Computed values

[r²SCAN] tetragonal Ba-Mg-Ag-Ga compound BaMg₂AgGa (space group I4mm): energy above the ground-state hull = 28 meV atom⁻¹, cohesive energy of the solid = 2.51 eV/atom, electronic density of states at the Fermi level N(E_F) = 0.69 per eV per atom, γ_bare = 8.15 mJ/(mol K²), crystallographic density D_x = 4.60 g/cc
[r²SCAN] tetragonal Y-Au compound YAu₂ (space group I4/mmm): energy above the ground-state hull = 0.0 meV atom⁻¹, cohesive energy of the solid = 4.57 eV/atom, electronic density of states at the Fermi level N(E_F) = 0.35 per eV per atom, γ_bare = 2.43 mJ/(mol K²), crystallographic density D_x = 12.81 g/cc, formation energy with SOC = -0.927 eV/atom; vs lab value: formation enthalpy = -253.8 kJ/mol, or -0.8768 eV/atom (high-temperature direct synthesis calorimetry)